First-principles data

formula & symmetry & case & functional & result & expt. \\
\hline
Ge1 K2 S5 Ti1 & Cmc2$_{1}$, #36 & - & r2SCAN+rVV10 shifted to the HSE06 gap & computed onset energy in excess of the band gap E$_{g}$ 0.58 eV; direct optical absorption onset E$_{onset}$ at 10 μm⁻¹ 3.11 eV; coefficient of direct absorption for 589 nm light 0.50 per μm; theoretical maximum power conversion efficiency of a 0.5 μm thick solar cell from direct absorption 13.7 % & - \\
Cs3KIn2Cl6 & C2/m & - & r2SCAN+rVV10 shifted to the HSE06 gap & RI (long-wavelength limit) 1.77; high-frequency dielectric constant 3.14; optical constant n at 589 nm 1.82; long-wavelength birefringence 0.006; refractive-index anisotropy at 589 nm 0.001; V-number 21 & - \\
C1 F2 N2 Sr2(01$\bar{1}$2) slab & P$\bar{3}$m1, #164 & - & r2SCAN+rVV10 & specific surface energy 0.65 J/m2 & - \\
ordered NaBr$_{0.25}$Cl$_{0.75}$ & Pm$\bar{3}$m, #221 & - & DFT-LDA & mixing energy relative to NaBr and NaCl in the Fm$\bar{3}$m structure 10.22 meV/atom & - \\
Mo5 V4 Zr1 & P4/mmm, #123 & - & r²SCAN & absorptive part of the interband relative permittivity at 0.5 eV 135; absorptive part of the interband relative permittivity at 0.75 eV 54; absorptive part of the interband relative permittivity at 1 eV 36; absorptive part of the interband relative permittivity at 1.25 eV 35; absorptive part of the interband relative permittivity at 1.5 eV 33; absorptive part of the interband relative permittivity at 2 eV 27 & - \\
Bi3VO7 & P-1 & - & r²SCAN & conduction-band effective mass 5.90 m_e & - \\
Sr2MnMoO6 & P1 & - & r2SCAN+U & band gap pressure coefficient -18.3 meV/GPa; computed band gap volume deformation potential 2.45 eV; computed V(∂E$_{g}$^dir/∂V) 2.03 eV; volume dependence of the magnetic moment, ∂ln m/∂ln V 0.25; bulk modulus (K) 134 GPa & - \\
P1 Pd1 Si1 & C2/m, #12 & - & r²SCAN & average net Bader charge per Pd atom -0.31 e; average net Bader charge per Si atom 1.55 e; average net Bader charge per P atom -1.24 e & - \\
Al1 Mg5 Pd4 & P4/mmm, #123 & - & r²SCAN & absorptive part of the interband relative permittivity at 0.5 eV 104; absorptive part of the interband relative permittivity at 0.75 eV 46; absorptive part of the interband relative permittivity at 1 eV 31; absorptive part of the interband relative permittivity at 1.25 eV 23; absorptive part of the interband relative permittivity at 1.5 eV 18; absorptive part of the interband relative permittivity at 2 eV 13 & - \\
NH$_{4}$Li(NH$_{3}$)$_{4}$PNH$_{2}$S$_{3}$·NH$_{3}$ & P$\bar{1}$, #2 & - & HSE & computed direct band gap 4.53 eV; computed fundamental gap including spin–orbit effects 4.48 eV & - \\
K2SrPbF8 & P2/m & - & r²SCAN & average volume per atom 16.3 Å³ per atom & - \\
β-anhydrous oxalic acid & - & at 4 gigapascals & HSE06+D3(BJ) & average volume per atom 8.2 Å³ per atom & C2H2O4 (P21/c) at ambient pressure: volume = 9.70 Å³/atom (228 K, diffraction) \\